Computed values

Pu<sub>2</sub>ScLi<sub>3</sub>Te<sub>6</sub> in C2/m, monoclinic by r2SCAN+rVV10 -> mean Bader basin volume (Li) 4.3 Å³, mean Bader basin volume (Sc) 12.1 Å³, mean Bader basin volume (Pu) 22.8 Å³, mean Bader basin volume (Te) 45.0 Å³
CH<sub>4</sub>AgClN<sub>2</sub>S in Pbca, orthorhombic by r2SCAN+rVV10 -> electron mass within layers 1.2 m_e, electron density of states mass 1.5 m_e, effective density of conduction states at 300 K 4.8e+19 per cm³, distance to the next conduction band 0.00 eV, hole mass 2.5 m_e, hole mass within layers 1.7 m_e
P6<sub>3</sub>/mmc MoS<sub>2</sub>(0001) on a P6<sub>3</sub>/mmc AgAlO<sub>2</sub>(10-10) substrate by r2SCAN+rVV10 with HSE06 band edges -> valence offset (film less substrate) 0.86 eV, conduction offset (film less substrate) -0.57 eV
MoCu<sub>2</sub>Se<sub>4</sub> in P-42m, tetragonal, point defect V<sub>Se</sub> by DD-RSH-CAM -> transition level above valence band (+1/0) 0.30 eV, transition level below conduction band (+1/0) 1.32 eV
NbTi<sub>2</sub>Sc<sub>3</sub>N<sub>6</sub> in C2/m, monoclinic by r²SCAN -> mean Bader charge (Sc) 1.78 e, mean Bader charge (Ti) 1.88 e, mean Bader charge (Nb) 2.00 e, mean Bader charge (N) -1.85 e
C<sub>15</sub>H<sub>10</sub>Cl<sub>2</sub>O in P-1, triclinic, point defect F<sub>O</sub> by r2SCAN+rVV10 with HSE06 band edges (remark: further charges may be stable) -> unpaired electrons (charge +1) 0.00, unpaired electrons (charge 0) 1
Fe<sub>3</sub>As<sub>2</sub>O<sub>8</sub> in P-1, triclinic, biaxially strained by -1% in the (001) plane by r2SCAN+rVV10 -> largest spin moment on one atom 3.487 μB
Ru<sub>3</sub>Ti<sub>2</sub>As<sub>2</sub> in R3m, rhombohedral, point defect N<sub>As</sub>, Wyckoff site 3a, x = 0, y = 0, z = 0.25 by r2SCAN with HSE06 band edges (remark: further charges may be stable) -> transition level above valence band (-2/-4) 0.53 eV, transition level below conduction band (-2/-4) 0.36 eV
Ag<sub>2</sub>BaGeSeS<sub>3</sub> in P1, triclinic by r2SCAN+rVV10 -> elastic constant (C45) 0.9 GPa, elastic constant (C46) 1.8 GPa, elastic constant (C56) -4.2 GPa
Ga<sub>12</sub>NiPr<sub>2</sub> in P4/nbm, tetragonal, neutral point defect V<sub>Ga</sub>, 4g (0.25, 0.25, 0.34), gallium-rich growth by r²SCAN -> unrelaxed formation energy 1.52 eV, change of net moment without 4f moments 0.0 μB
In<sub>2</sub>BaSb<sub>4</sub> in Pnma, orthorhombic, temperature: 600, bands: hse06, carriers: holes, doping: 19 by AMSET without the carriers' screening of phonons (r2SCAN's bands fitted to HSE06's, with spin-orbit coupling) -> mobility of holes at 600 K by AMSET 39 cm²/(V s), mobility of holes at 600 K by AMSET along the second-best axis 37 cm²/(V s), share of polar phonons in the pure crystal's scattering of holes at 600 K 99 %, rate at which polar phonons scatter holes in the pure crystal at 600 K 80.6 per ps, mobility with 10¹⁹ holes per cm³ at 600 K by AMSET 33 cm²/(V s), conductivity with 10¹⁹ holes per cm³ at 600 K by AMSET 53 S/cm
CdO in Pm-3n, cubic by LDA -> bulk modulus 94 GPa; vs lab value: CdO (Fm-3m): bulk modulus = 150 GPa (powder, high-pressure X-ray diffraction)
PtPd5 in Cmmm by SevenNet-l3i5 (machine-learned potential) -> lowest optical phonon at the zone centre (negative if imaginary) 109.0 cm⁻¹
R-3c LaAlO<sub>3</sub>(10-14) with a Pm-3m TaIr<sub>3</sub>(110) overlayer by r2SCAN+rVV10 (remark: this method failed a lab check: work of separation) -> work of separation 2.65 J/m²
CeY2PuO8 in Pmmm by r²SCAN -> energy above hull 52 meV/atom, cohesive energy 6.63 eV/atom, density 7.53 g/cm³, formation energy with spin-orbit coupling -3.489 eV/atom
Gd<sub>2</sub>B<sub>4</sub>O<sub>9</sub>(100) surface in P-1, triclinic, top layer half a layer of B, then O, from the bulk band edges by r²SCAN -> surface ionization energy 6.51 eV
Ir<sub>6</sub>WV in P-6m2, hexagonal by r²SCAN -> nearest neighbours (Ir–Ir) 2.69 Å, nearest neighbours (V–Ir) 2.69 Å, nearest neighbours (W–Ir) 2.70 Å
Ba<sub>4</sub>SbPO in I4mm, tetragonal, hole-type charge carriers by HSE06 + spin-orbit coupling -> Seebeck coefficient at 300 K (doping 1e+18 per cm³) 381 μV/K, Seebeck coefficient at 300 K (doping 1e+19 per cm³) 195 μV/K, Seebeck coefficient at 300 K (doping 1e+20 per cm³) 70 μV/K, Seebeck coefficient at 300 K (doping 1e+21 per cm³) 36 μV/K
BiMgKI<sub>6</sub> in P312, trigonal, +1.5% biaxial strain in (0001), no Poisson relaxation by HSE06 -> calculated smallest direct gap 3.631 eV, hole mass (harmonic mean over directions) 3.034 m_e, energy relative to the unstrained cell 2.093 meV/atom, mean in-plane stress, positive in tension 0.491 GPa
YZn2Al in P63/mmc by r²SCAN -> formation energy -0.42 eV per atom
NbNi<sub>2</sub>PO<sub>7</sub> in Cm, monoclinic by r²SCAN (remark: not the ground state) -> largest spin moment on one atom 1.702 μB
VTiO<sub>4</sub> in C2/m, monoclinic by r2SCAN+U (remark: the magnetic order is undecided) -> magnetic moment 0.17 μB per atom
Ir<sub>4</sub>La<sub>2</sub>SbAs<sub>3</sub> in P-4m2, tetragonal by r²SCAN -> shear modulus 56.2 GPa, Young's modulus 150 GPa, Poisson ratio 0.34, density 11.9 g/cm³, hydrostatic bulk modulus 155 GPa, universal anisotropy index 0.41
C<sub>28</sub>H<sub>32</sub>Cl<sub>2</sub>MnN<sub>8</sub>O<sub>2</sub> in P-1, triclinic by r2SCAN+rVV10 -> gap slope with pressure -149 meV/GPa, calculated gap slope with log volume 2.02 eV, calculated least direct gap slope with log volume 1.92 eV, log moment slope with log volume -0.01, hydrostatic bulk modulus 13.6 GPa